Computed values

We ran r²SCAN on olivine-type Mn2GeSe4 (at a temperature of 300 K) and found that its phonon thermal conductivity is 1.6 W/(m·K), its κ_lat without phonon-isotope scattering is 1.7 W/(m·K), its lattice contribution to the thermal conductivity with 100 nm grains is 1.3 W/(m·K), its phonon thermal diffusivity Dph is 0.97 mm²/s, its ρc_v is 1.68 MJ/(m³ K) and its anharmonic phonon line width in % of frequency (heat-capacity-weighted average) is 2.8.
When MnRhTiSe4 (Cm) (at 600 K) is calculated with r²SCAN (remark: metallic, and in good metals electrons carry most of the heat; the lattice part leaves out scattering by electrons, so may be too high), the lattice thermal conductivity (κl) along [100] is 0.69 W/(m·K), the κph ∥ b is 1.1 W/(m·K) and the κL,c is 0.75 W/(m·K).
We ran r²SCAN on Ga1 O6 Sr2 Ta1 (C2/m) (at a temperature of 300 K) and found that its lattice thermal conductivity (κl) along [100] is 4.5 W/(m·K), its κph ∥ b is 4.6 W/(m·K) and its κL,c is 5.0 W/(m·K).
When C1 F2 Gd2 (P-3m1) (at a temperature of 300 K) is calculated with r²SCAN, the phonon thermal conductivity is 5.9 W/(m·K), the κ_lat without phonon-isotope scattering is 6.0 W/(m·K), the lattice contribution to the thermal conductivity with 100 nm grains is 4.2 W/(m·K), the phonon thermal diffusivity Dph is 2.5 mm²/s, the ρc_v is 2.35 MJ/(m³ K) and the anharmonic phonon line width in % of frequency (heat-capacity-weighted average) is 2.7.
We ran r2SCAN+rVV10 on C2H3K2O5P (P21/c) (at a temperature of 300 K) and found that its phonon thermal conductivity is 0.91 W/(m·K), its κ_lat without phonon-isotope scattering is 0.91 W/(m·K), its lattice contribution to the thermal conductivity with 100 nm grains is 0.87 W/(m·K), its phonon thermal diffusivity Dph is 0.48 mm²/s and its ρc_v is 1.90 MJ/(m³ K).
We ran r²SCAN on IrSiSe (P21/c) (at 300 K) and found that its phonon thermal conductivity is 25 W/(m·K), its κ_lat without phonon-isotope scattering is 25 W/(m·K), its lattice contribution to the thermal conductivity with 100 nm grains is 10 W/(m·K), its phonon thermal diffusivity Dph is 12 mm²/s, its ρc_v is 2.11 MJ/(m³ K) and its anharmonic phonon line width in % of frequency (heat-capacity-weighted average) is 0.40.
We ran r2SCAN+U on CoMnSc2O6 (P21/c) (at 600 K) and found that its phonon thermal conductivity is 2.6 W/(m·K), its κ_lat without phonon-isotope scattering is 2.6 W/(m·K), its lattice contribution to the thermal conductivity with 100 nm grains is 2.4 W/(m·K), its phonon thermal diffusivity Dph is 0.67 mm²/s, its ρc_v is 3.83 MJ/(m³ K) and its anharmonic phonon line width in % of frequency (heat-capacity-weighted average) is 6.7.
Experimentally, SrCO3 (Pnma) has a thermal conductivity of 1.34 W/(m K) (polycrystal, 99% dense, 304 K, steady state). We ran r²SCAN on aragonite-type SrCO3 (at a temperature of 300 K) and found that its lattice thermal conductivity (κl) along [100] is 3.5 W/(m·K), its κph ∥ b is 3.5 W/(m·K) and its κL,c is 3.5 W/(m·K).
When In2 Se2 Te1 (I41md) (at a temperature of 300 K) is calculated with r2SCAN+rVV10, the lattice thermal conductivity (κl) along [100] is 1.3 W/(m·K), the κph ∥ b is 1.3 W/(m·K) and the κL,c is 1.2 W/(m·K).
We ran r2SCAN+rVV10 on Cs2Ni3S4 (P63/mmc) (at 600 K) and found that its phonon thermal conductivity is 1.6 W/(m·K), its κ_lat without phonon-isotope scattering is 1.6 W/(m·K), its lattice contribution to the thermal conductivity with 100 nm grains is 1.4 W/(m·K), its phonon thermal diffusivity Dph is 0.96 mm²/s, its ρc_v is 1.66 MJ/(m³ K) and its anharmonic phonon line width in % of frequency (heat-capacity-weighted average) is 2.8.
When TiRh3 (Pm-3m) (at 600 K) is calculated with r²SCAN (remark: metallic, and in good metals electrons carry most of the heat; by r2SCAN, their part is 61 W/(m K) at 300 K; the lattice part leaves out scattering by electrons, so may be too high), the phonon thermal conductivity is 8.1 W/(m·K), the κ_lat without phonon-isotope scattering is 8.1 W/(m·K), the lattice contribution to the thermal conductivity with 100 nm grains is 6.7 W/(m·K), the phonon thermal diffusivity Dph is 2.8 mm²/s, the ρc_v is 2.93 MJ/(m³ K) and the anharmonic phonon line width in % of frequency (heat-capacity-weighted average) is 1.3.
We ran r2SCAN+U on Cr1 F6 Nb1 (P-1) (at a temperature of 300 K) and found that its lattice thermal conductivity (κl) along [100] is 2.9 W/(m·K), its κph ∥ b is 2.1 W/(m·K) and its κL,c is 3.9 W/(m·K).
We ran r²SCAN on Al4 C1 O4 (Cmc21) (at a temperature of 300 K) and found that its phonon thermal conductivity is 48 W/(m·K), its κ_lat without phonon-isotope scattering is 48 W/(m·K), its lattice contribution to the thermal conductivity with 100 nm grains is 18 W/(m·K), its phonon thermal diffusivity Dph is 23 mm²/s, its ρc_v is 2.12 MJ/(m³ K) and its anharmonic phonon line width in % of frequency (heat-capacity-weighted average) is 0.39.
We ran r2SCAN+rVV10 on Mg1 Te1 (P42/mnm) (at a temperature of 300 K) and found that its phonon thermal conductivity is 4.4 W/(m·K), its κ_lat without phonon-isotope scattering is 4.5 W/(m·K), its lattice contribution to the thermal conductivity with 100 nm grains is 3.0 W/(m·K), its phonon thermal diffusivity Dph is 3.9 mm²/s, its ρc_v is 1.12 MJ/(m³ K) and its anharmonic phonon line width in % of frequency (heat-capacity-weighted average) is 1.5.
We ran r2SCAN+rVV10 on Bi1 Cs3 Se3 (P213) (at a temperature of 300 K) and found that its phonon thermal conductivity is 0.21 W/(m·K), its κ_lat without phonon-isotope scattering is 0.22 W/(m·K), its lattice contribution to the thermal conductivity with 100 nm grains is 0.20 W/(m·K), its phonon thermal diffusivity Dph is 0.22 mm²/s, its ρc_v is 0.97 MJ/(m³ K) and its anharmonic phonon line width in % of frequency (heat-capacity-weighted average) is 5.9.
When Ba1 O1 Sn1 Te1 (Pnma) (at a temperature of 600 K) is calculated with r2SCAN+rVV10, the lattice thermal conductivity (κl) along [100] is 0.43 W/(m·K), the κph ∥ b is 0.71 W/(m·K) and the κL,c is 0.59 W/(m·K).
When Ag1 In3 Sb2 Te2 (P-4m2) (at a temperature of 600 K) is calculated with r2SCAN+rVV10, the phonon thermal conductivity is 1.1 W/(m·K), the κ_lat without phonon-isotope scattering is 1.1 W/(m·K), the lattice contribution to the thermal conductivity with 100 nm grains is 0.82 W/(m·K), the phonon thermal diffusivity Dph is 0.90 mm²/s, the ρc_v is 1.21 MJ/(m³ K) and the anharmonic phonon line width in % of frequency (heat-capacity-weighted average) is 6.7.
When Al1 Li1 P2 S6 (C2/c) (at a temperature of 300 K) is calculated with r2SCAN+rVV10, the phonon thermal conductivity is 4.1 W/(m·K), the κ_lat without phonon-isotope scattering is 4.2 W/(m·K), the lattice contribution to the thermal conductivity with 100 nm grains is 3.0 W/(m·K), the phonon thermal diffusivity Dph is 2.5 mm²/s, the ρc_v is 1.69 MJ/(m³ K) and the anharmonic phonon line width in % of frequency (heat-capacity-weighted average) is 2.8.
We ran r2SCAN+U on Mg2 Mn1 O6 Sb1 (P1) (at a temperature of 300 K) and found that its phonon thermal conductivity is 12 W/(m·K), its κ_lat without phonon-isotope scattering is 12 W/(m·K), its lattice contribution to the thermal conductivity with 100 nm grains is 6.8 W/(m·K), its phonon thermal diffusivity Dph is 4.0 mm²/s, its ρc_v is 2.88 MJ/(m³ K) and its anharmonic phonon line width in % of frequency (heat-capacity-weighted average) is 1.2.
When Cr1 Mg1 O4 (C2/m) (at a temperature of 300 K) is calculated with r²SCAN, the lattice thermal conductivity (κl) along [100] is 1.7 W/(m·K), the κph ∥ b is 1.4 W/(m·K) and the κL,c is 1.8 W/(m·K).
When Ga1 O6 Sb1 Zr1 (P42nm) (at a temperature of 300 K) is calculated with r²SCAN, the phonon thermal conductivity is 11 W/(m·K), the κ_lat without phonon-isotope scattering is 11 W/(m·K), the lattice contribution to the thermal conductivity with 100 nm grains is 6.8 W/(m·K), the phonon thermal diffusivity Dph is 3.9 mm²/s, the ρc_v is 2.69 MJ/(m³ K) and the anharmonic phonon line width in % of frequency (heat-capacity-weighted average) is 1.8.
When O2 S1 Sc1 Y1 (P4mm) (at a temperature of 600 K) is calculated with r²SCAN, the phonon thermal conductivity is 6.7 W/(m·K), the κ_lat without phonon-isotope scattering is 6.7 W/(m·K), the lattice contribution to the thermal conductivity with 100 nm grains is 4.9 W/(m·K), the phonon thermal diffusivity Dph is 2.9 mm²/s, the ρc_v is 2.30 MJ/(m³ K) and the anharmonic phonon line width in % of frequency (heat-capacity-weighted average) is 3.1.
We ran r²SCAN on Y2TeO6 (P212121) (at 300 K) and found that its phonon thermal conductivity is 4.3 W/(m·K), its κ_lat without phonon-isotope scattering is 4.4 W/(m·K), its lattice contribution to the thermal conductivity with 100 nm grains is 2.9 W/(m·K), its phonon thermal diffusivity Dph is 1.8 mm²/s, its ρc_v is 2.37 MJ/(m³ K) and its anharmonic phonon line width in % of frequency (heat-capacity-weighted average) is 1.6.
We ran r²SCAN on FeGa2Se4 (P-42m) (at 300 K) and found that its lattice thermal conductivity (κl) along [100] is 12 W/(m·K), its κph ∥ b is 12 W/(m·K) and its κL,c is 9.4 W/(m·K).